{"compound": "trigonal Ba3Sc2WO9", "space_group": "P-3m1", "system": "hole carriers", "method": "r2SCAN with spin–orbit coupling", "S (600 K, doping 1e+18 cm⁻³) [μV/K]": 810, "S (600 K, doping 1e+19 cm⁻³) [μV/K]": 612, "S (600 K, doping 1e+20 cm⁻³) [μV/K]": 414, "S (600 K, doping 1e+21 cm⁻³) [μV/K]": 223}
{"compound": "orthorhombic HgO", "experiment": "band gap 1.9 eV (powder)", "method": "HSE06+D3", "remark": "doubtful: two programs disagree under rVV10", "calculated VBM–CBM gap [eV]": 2.59}